First-principles data

Crystal & Symmetry & System & Functional & Result & expt. \\
\hline
zinc-blende ZnSe & F-43m, No. 216 & uniaxially strained by -0.8% along [001] & r2SCAN meta-GGA & volume 23 Å³ per atom & unstrained ZnSe (F-43m): volume 22.76 Å³/atom (diffraction) \\
Hf4Nb3Pt & P4/mmm, No. 123 & - & r2SCAN meta-GGA & magnetic moment 0.0 μB per atom & - \\
Al2O2ClF & P-1, No. 2 & - & r2SCAN+rVV10 & formation energy -3.1 eV per atom & - \\
HfO2: polar orthorhombic HfO2 with 1 La, 1 O, 1 Y and 2 H added, and 2 Hf removed, in charge state −2, structure ff9621 & - & - & PBEsol & energy from the start -0.76 eV & - \\